Calculated properties

r2SCAN+rVV10 run on tetragonal In₂BeSe₄ in I-42m, #121 finished: net magnetic moment μ = 0.00 μB/atom
LDA run on rhombohedral FeSc₃O₆ in R-3, #148 (remark: not the ground state) finished: net magnetic moment μ = 0.50 μB/atom
r²SCAN run on tetragonal InCo₂Ta₂ in P4/mbm, #127 finished: net magnetic moment μ = 0.00 μB/atom
r2SCAN+rVV10 run on triclinic C₁₄H₁₄CoN₂O₄ in P-1, #2 finished: net magnetic moment μ = 0.00 μB/atom
AM05 run on cubic VMnSrBaO₆ in F-43m, #216 finished: net magnetic moment μ = 0.21 μB/atom
rev-vdW-DF2 run on triclinic MnGe₂F₆ in P-1, #2 finished: net magnetic moment μ = 0.56 μB/atom
r2SCAN+rVV10 run on monoclinic U₂LiNa₃Te₆ in C2/m, #12 finished: net magnetic moment μ = 0.00 μB/atom
r2SCAN+rVV10 run on trigonal PtPd₃NaKSe₆ in P3m1, #156 finished: net magnetic moment μ = 0.00 μB/atom
r2SCAN+U run on CaCuV2O7 in P2/c finished: net magnetic moment μ = 0.00 μB/atom
r²SCAN run on triclinic Mo₃InSe₄ in P-1, #2 finished: net magnetic moment μ = 0.00 μB/atom
r²SCAN run on orthorhombic Ga₃NiTi₁₂ in Pmmm, #47 finished: net magnetic moment μ = 0.00 μB/atom
r²SCAN run on FeNi6Rh in P4/mmm finished: net magnetic moment μ = 1.08 μB/atom
r²SCAN run on orthorhombic Ce₂S₃F in Ibam, #72 finished: net magnetic moment μ = 0.17 μB/atom
r²SCAN run on monoclinic NpCo₂Ag₂S₆ in C2/m, #12 finished: net magnetic moment μ = 0.27 μB/atom
r²SCAN run on monoclinic NbTiHf in C2/m, #12 finished: net magnetic moment μ = 0.00 μB/atom
r2SCAN+rVV10 run on Sc2O2(SeO3) in P21/c finished: net magnetic moment μ = 0.00 μB/atom
HSE12s run on tetragonal CoPt₂Mo in P4/mmm, #123 finished: net magnetic moment μ = 0.63 μB/atom
r²SCAN run on orthorhombic WCu₂La₄O₈Se₂ in Ccce, #68 finished: net magnetic moment μ = 0.00 μB/atom
PBEsol run on L12-ordered Pt₃Co, +3% biaxial strain in the (001) plane finished: net magnetic moment μ = 0.72 μB/atom; vs experiment: unstrained Co0.25Pt0.75 (Pm-3m): saturation moment per atom 0.7 μB
r²SCAN run on tetragonal ZnCuRbTe₂ in I-4m2, #119 finished: net magnetic moment μ = 0.00 μB/atom
r²SCAN run on orthorhombic PdMgF₄ in Cmmm, #65 finished: net magnetic moment μ = 0.00 μB/atom
r2SCAN+U run on cubic FeCeBa₂O₆ in Fm-3m, #225 finished: net magnetic moment μ = 0.40 μB/atom
r²SCAN run on WMo2MnB4 in Amm2 finished: net magnetic moment μ = 0.30 μB/atom
WC run on tetragonal Pt₂Mn₃ in P4/mmm, #123, +2% uniaxial strain along [100] (remark: not the ground state; doubtful) finished: net magnetic moment μ = 1.83 μB/atom
r²SCAN run on tetragonal Mg₄YLa₁₅ in P4/mmm, #123 finished: net magnetic moment μ = 0.00 μB/atom
r2SCAN+U run on B1 zinc(II) oxide finished: net magnetic moment μ = 0.00 μB/atom; vs experiment: ZnO (P63mc): saturation moment per atom 0.0045 μB (298 K, defect-induced, 480 nm sputtered oxygen-tuned film; thicker films diamagnetic, SQUID magnetometry)
r2SCAN+rVV10 run on orthorhombic AlCa₃Sb₃ in Pnma, #62 finished: net magnetic moment μ = 0.00 μB/atom
r²SCAN run on rhombohedral PtCoIr₂ in R3m, #160 finished: net magnetic moment μ = 0.52 μB/atom
r²SCAN run on tetragonal Rh₂Ba₃O₇ in I4/mmm, #139 finished: net magnetic moment μ = 0.00 μB/atom
sX-LDA run on trigonal Pt₃VSe₆Te₂ in P3m1, #156, +2% uniaxial strain along [11-20] finished: net magnetic moment μ = 0.14 μB/atom
r²SCAN run on cubic Cu₄MnMg in F-43m, #216 finished: net magnetic moment μ = 0.70 μB/atom
HSE06 run on RuPtNi2Ge2 in P4mm finished: net magnetic moment μ = 0.29 μB/atom